First-principles data

Q: What does r²SCAN + spin-orbit coupling give for mobile electrons in Au3AsS3 (R3c)?
A: The Seebeck coefficient at 600 K (doping 1e+18 per cm³) is -617 μV/K, the Seebeck coefficient at 600 K (doping 1e+19 per cm³) is -421 μV/K, the Seebeck coefficient at 600 K (doping 1e+20 per cm³) is -237 μV/K and the Seebeck coefficient at 600 K (doping 1e+21 per cm³) is -74 μV/K.

Task: estimate the r²SCAN+rVV10 result for SnCdSbAs (Cc) (remark: only rough, in a semimetal).
Answer: ratio of the second-greatest to the greatest of the three principal plasma energies 0.73

Q: What does r²SCAN+U give for the (110) surface of Zn2Ni3O8 (zinc nickel oxide) (C2/m) (O-terminated, with O and Zn beneath)?
A: The outer atoms move out from slab middle (O) is 0.06 Å.

Q: What does r²SCAN with HSE06 band edges give for an O-site vacancy in Sr4Hf3SnO12 (strontium hafnium tin oxide) (P-1) (crystallographic site 2i, (x, y, z) = (0.43, 0.51, 0.75)) (remark: further charges may be stable)?
A: The unpaired electrons (charge +2) is 0.00, the unpaired electrons (charge +1) is 1 and the unpaired electrons (charge 0) is 0.00.

Q: What does PET-OMAD-S (machine-learned potential) give for InGa3AsN3 (Pm)?
A: The bulk modulus is 121 GPa.

Task: estimate the r²SCAN with HSE06 band edges result for Se at the As position in löllingite (FeAs2).
Answer: transition level above valence band (+1/0) 0.63 eV and transition level below conduction band (+1/0) 0.68 eV

Q: What does r²SCAN+rVV10 give for the tetragonal TaP(101)/C15 PrMg2(111) interface, fit 3?
A: The work of separation is 3.27 J/m², the shortest distance across is 2.51 Å and the contact potential is 2.37 eV.

Q: What does r2SCAN give for Co2PdSi2 (cobalt palladium silicide) (P4/mbm)?
A: The formation energy is -0.43 eV/atom.

Task: estimate the r²SCAN+U shifted to the HSE06 gap result for trirutile-type Fe2LiF6.
Answer: refractive index at 589 nm (across c) 1.57 and refractive index at 589 nm (along c) 0.62

Task: estimate the r2SCAN result for Al (P4132).
Answer: reflectance (450 nm) 93 %, reflectance (550 nm) 93 %, reflectance (633 nm) 93 % and reflectance (650 nm) 93 %

Q: What does r²SCAN+rVV10 give for the (010) surface of PoTe (P2)?
A: The surface energy is 0.32 J/m2.

Task: estimate the r²SCAN+rVV10 result for FrCuCrTe3 (francium copper chromium telluride) (P21/m).
Answer: spin polarisation of current -2 %

Q: What does r2SCAN give for the (100) surface of VMo4 intermetallic (C2/m) (slab thickness = 12.6 Å)?
A: The density of states within about 0.2 eV of the Fermi level is 0.666 states/eV per atom.

Q: What does r2SCAN give for VCu3Te2Se2 (Cmm2)?
A: The vibrational free energy (50 K) is 29 meV/atom, the vibrational free energy (100 K) is 24 meV/atom, the vibrational free energy (200 K) is 3 meV/atom, the vibrational free energy (298 K) is -30 meV/atom, the vibrational free energy (600 K) is -172 meV/atom and the vibrational free energy (1000 K) is -420 meV/atom.

Task: estimate the r2SCAN result for CaCo4B4 (calcium cobalt boride) (P42/n).
Answer: nearest neighbours (B–B) 1.77 Å, nearest neighbours (Co–B) 1.96 Å and nearest neighbours (Ca–B) 2.71 Å

Q: What does HSE06 give for L12 GaFe3 (Pm-3m) (uniaxial [111] strain of +1.5%)?
A: The density of states within about 0.2 eV of the Fermi level is 0.399 states/eV per atom, the spin polarisation near the Fermi level is -38.67 % and the largest spin moment on one atom is 2.852 μB.
As measured, unstrained GaFe3 (Fm-3m) has an ordered moment of 2.5 μB (for Fe).

Task: estimate the PET-OMAD-S (machine-learned potential) result for TiW intermetallic (Pmm2).
Answer: volume 15.9 Å³/atom

Q: What does PBEsol + spin-orbit coupling give for Cr3Si-type PtNb3?
A: The plasma energy is 2.3 eV, the root mean square Fermi speed is 0.17 ×10⁶ m/s, the coupling weighted logarithmic mean phonon energy is 14 meV, the coupling weighted root mean square phonon energy is 16 meV, the lambda times mean square phonon energy is 360 meV² and the phonon energy below which half of lambda lies is 13 meV.

Task: estimate the r²SCAN + spin-orbit coupling result for hole transport in Ba3TiSn2O9 (barium titanium tin oxide) (P-3m1).
Answer: highest power factor over relaxation time (300 K) 33 ×10¹⁰ W/(m K² s), highest power factor over relaxation time (600 K) 54 ×10¹⁰ W/(m K² s) and highest power factor over relaxation time (900 K) 64 ×10¹⁰ W/(m K² s)

Q: What does r2SCAN give for the (0001) surface of shandite SnInCo3S2 (S-terminated, with Co3Sn beneath, from the bulk band edges)?
A: The surface ionization energy is 5.50 eV.

Q: What does r2SCAN give for LaYAu4 intermetallic (C2/m)?
A: The unscreened plasma energy of free electrons is 4.73 eV, the least unscreened plasma energy over polarisations is 4.43 eV, the lowest plasmon is 11.36 eV, the plasmonic quality −ε1/ε2 at 633 nm is 0.07, the sunlight absorbed by an opaque piece is 46 % and the daylight through a 10 nm film is 35 %.

Q: What does r2SCAN give for the (110) surface of MgIn intermetallic (I41/a)?
A: The work function is 3.93 eV.

Q: What does r²SCAN + spin-orbit coupling give for RbBiTe2 (rubidium bismuth telluride) (R-3m)?
A: The valence spin splitting is 0.00 meV, the valence spin splitting coefficient α is 0.00 eV Å, the conduction spin splitting is 0.00 meV and the conduction spin splitting coefficient α is 0.00 eV Å.

Task: estimate the r2SCAN result for Na2AgAs (Cmcm).
Answer: static dielectric constant 16.5

Task: estimate the MACE-MPA-0 (machine-learned potential) result for MoIr2Cu intermetallic (I4/mmm).
Answer: volume 14.0 Å³/atom

Task: estimate the r²SCAN+rVV10 result for Sr2Pd4AuBi3 intermetallic (P-4m2).
Answer: volume 24.0 Å³/atom

Q: What does MS2 give for BaSO4 (Pnma)?
A: The formation energy is -2.33 eV/atom.
As measured, it has a formation enthalpy of -1465 kJ/mol, or -2.531 eV/atom (barite, 298 K).

Task: estimate the r2SCAN result for CoNiZn2 (P4/mmm).
Answer: lowest optical phonon at the zone centre (negative if imaginary) 92.54 cm⁻¹, resistivity from phonons at 300 K (in the basal plane) 4.791 μΩ cm, resistivity from phonons at 300 K (along c) 6.462 μΩ cm, electron-phonon coupling constant λ 0.079 and electrons' mean free path at 300 K 24.91 nm

Task: estimate the r²SCAN+rVV10 shifted to the HSE06 gap result for Rb2SrPaTe4 (rubidium strontium protactinium telluride) (P2/m).
Answer: refractive index at 589 nm (at 37° from c) 2.27, refractive index at 589 nm (along b) 2.43 and refractive index at 589 nm (at 20° from a) 2.47

Task: estimate the r2SCAN result for Heusler FeCo2Ge (Fm-3m).
Answer: volume 11.6 Å³/atom

Task: estimate the r²SCAN+rVV10 result for glassy HfO2-SiO2-Al2O3-TiO2 (25.4 mol% SiO2, 11.6 mol% TiO2 and 5.8 mol% Al2O3, balance HfO2) (remark: a learned potential made the glass).
Answer: mean Born charge (Al) 3.02 e, mean Born charge (Hf) 4.82 e, mean Born charge (O) -2.20 e, mean Born charge (Si) 3.58 e and mean Born charge (Ti) 4.43 e

Task: estimate the r2SCAN result for Ti2TeS2 (P21/m).
Answer: elastic constant (C46) 6.6 GPa